[PET-OMat-S+D3(BJ) (machine-learned potential)] monoclinic GaInSe₂I₂ (space group Cm, No. 8) (remark: without LO-TO splitting): highest Γ-point phonon frequency = 251 cm^-1
[PET-MAD-S 1.6 (machine-learned potential)] tetragonal Bi₄Pt₄Ti₂Hf (space group I4̄2m, No. 121) (remark: without LO-TO splitting): highest Γ-point phonon frequency = 210 cm^-1
[rVV10] Sn6H12N3OP (space group R3m) (remark: without LO-TO splitting): highest Γ-point phonon frequency = 1873 cm^-1
[r²SCAN+D3(BJ)] hexagonal MoRe₂S₄Se₂ (space group P6̄m2, No. 187) (remark: doubtful; without LO-TO splitting): highest Γ-point phonon frequency = 383 cm^-1
[DFT-r2SCAN] tetragonal ZnRuTi₂ (space group P4/mmm, No. 123) (remark: without LO-TO splitting): highest Γ-point phonon frequency = 312 cm^-1
[rVV10] 1T-HfS2 (space group P-3m1), at 8 GPa (remark: without LO-TO splitting): highest Γ-point phonon frequency = 363 cm^-1 [observed: HfS2 (P-3m1) at ambient pressure: highest zone-centre phonon 338 cm⁻¹ (Raman at room temperature)]
[r²SCAN+D3(BJ)] rhombohedral AlTe (space group R3m, No. 160), at a pressure of 8 GPa (remark: without LO-TO splitting): highest Γ-point phonon frequency = 497 cm^-1
[DFT-r2SCAN] tetragonal Pb₂Ba₂As₂O (space group I4/mmm, No. 139), fixed Ba₂Ca₂As₂O cell (remark: without LO-TO splitting): highest Γ-point phonon frequency = 176 cm^-1
[DFT-r2SCAN] tetragonal SnSc₃O (space group P4/mbm, No. 127) (remark: without LO-TO splitting): highest Γ-point phonon frequency = 406 cm^-1
[PET-OMAD-S (machine-learned potential)] cubic Mg₂GeO₄ (space group Fd3̄m, No. 227), uniaxially strained by +1.5% along [001] (remark: without LO-TO splitting): highest Γ-point phonon frequency = 747 cm^-1 [observed: unstrained Mg2GeO4 (Fd-3m): highest zone-centre phonon 777 cm⁻¹ (powder, Raman)]
[DFT-r2SCAN] monoclinic AgMnSe₂O₈ (space group C2/m, No. 12) (remark: has imaginary modes; without LO-TO splitting): highest Γ-point phonon frequency = 933 cm^-1
[r²SCAN+D3(BJ)] triclinic As₂OSeS (space group P1, No. 1) (remark: without LO-TO splitting): highest Γ-point phonon frequency = 738 cm^-1
[MACE-MPA-0 (machine-learned potential)] cubic Cu₄RhNb (space group F4̄3m, No. 216) (remark: without LO-TO splitting): highest Γ-point phonon frequency = 323 cm^-1
[r²SCAN+D4] cubic SiC₂N₄ (space group Pn3̄m, No. 224), at a pressure of 2 GPa (remark: without LO-TO splitting): highest Γ-point phonon frequency = 2503 cm^-1
[PET-OMat, harmonic, on a structure that the potential relaxed and DFT didn't] scheelite-type BaMoO4 (space group I41/a) (remark: without LO-TO splitting): highest Γ-point phonon frequency = 823 cm^-1 [observed: highest zone-centre phonon 892 cm⁻¹ (spontaneous Raman)]
[DFT-r2SCAN] orthorhombic CrMg₂SrN₄ (space group Pmn2₁, No. 31) (remark: without LO-TO splitting): highest Γ-point phonon frequency = 897 cm^-1